r²SCAN predicts that rhombohedral Zr₃Ru₄Sb (R3̄m) has an energy above hull of 57 meV/atom, a cohesive energy of 6.21 eV/atom, a states at Fermi level of 0.58 per eV per atom, an unenhanced Sommerfeld coefficient of 10.88 mJ/(mol K²), a density of 9.71 g/cm³ and a formation energy with spin-orbit coupling of -0.606 eV/atom.
r²SCAN predicts that rhombohedral Rh₃InSnSe₂ (R3̄m) has a vibrational entropy (50 K) of 37.1 J/(mol K), a vibrational entropy (100 K) of 102.9 J/(mol K), a vibrational entropy (200 K) of 200.2 J/(mol K), a vibrational entropy (298 K) of 264.6 J/(mol K), a vibrational entropy (600 K) of 383.6 J/(mol K) and a vibrational entropy (1000 K) of 471.8 J/(mol K).
r2SCAN+rVV10 gives monoclinic LaCuSe₂ (P2/m) an isochoric heat capacity (50 K) of 41.6 J/(mol K), an isochoric heat capacity (100 K) of 75.6 J/(mol K), an isochoric heat capacity (200 K) of 92.8 J/(mol K), an isochoric heat capacity (298 K) of 96.4 J/(mol K), an isochoric heat capacity (600 K) of 98.8 J/(mol K) and an isochoric heat capacity (1000 K) of 99.6 J/(mol K).
PBEsol with the coupling to phonons predicts that tetragonal La₃Ni₂B₂N₃ (I4/mmm) has a Sommerfeld coefficient γ of 13.08 mJ/(mol K²). In the lab, it shows a Sommerfeld coefficient of 26 mJ/(mol K²) (roughly, with some nitrogen vacancies, from the low-temperature heat capacity, on a polycrystal).